Computed values

We ran DFT (PBEsol) on NbSiAs (P4/nmm) (-2% (001) biaxial strain) and found that its volume is 15.4 Å³ per atom. In the lab, unstrained NbSiAs (P4/nmm) shows a volume of 16.04 Å³/atom (diffraction). We ran r2SCAN+U on BaNi2F6 (Fm-3m) and found that its volume is 14.3 Å³ per atom. When Li2MgZnAs2 (P-4m2) is calculated with PET-OMAD-S (machine-learned potential), the volume is 18.2 Å³ per atom. We ran DFT (r2SCAN) on Ca4AgSi4 (Immm) and found that its volume is 22.9 Å³ per atom. We ran DFT (PBEsol) on AlRu (P63/mmc) and found that its volume is 13.7 Å³ per atom. As measured, AlRu (Pm-3m) has a volume of 13.39 Å³/atom (diffraction). When aluminum (Al) (+1.6% (111) biaxial strain) is calculated with DFT-LDA, the volume is 16.1 Å³ per atom. In the lab, unstrained Al (Fm-3m) shows a volume of 16.41 Å³/atom (diffraction). We ran PET-MAD-S 1.6+D3(BJ) (machine-learned potential) on beta-lithium nitride (P63/mmc) (+1.5% axial strain in the [1-100] direction) and found that its volume is 8.1 Å³ per atom. In experiments on unstrained Li3N (P6/mmm), the volume is 11.36 Å³/atom (diffraction). When Sr3FeO4Cl (P4/nmm) is calculated with DFT (r2SCAN), the volume is 16.3 Å³ per atom. We ran DFT (r2SCAN) on TcSiP (Cm) and found that its volume is 14.1 Å³ per atom. We ran PET-OMAD-S (machine-learned potential) on ordered ZnS0.5Te0.5 (P3m1) and found that its volume is 23.5 Å³ per atom. We ran PET-OMAD-S (machine-learned potential) on La2PTe (P4/mmm) and found that its volume is 29.9 Å³ per atom. When CeAsN (P4/nmm) is calculated with DFT (r2SCAN), the volume is 19.6 Å³ per atom.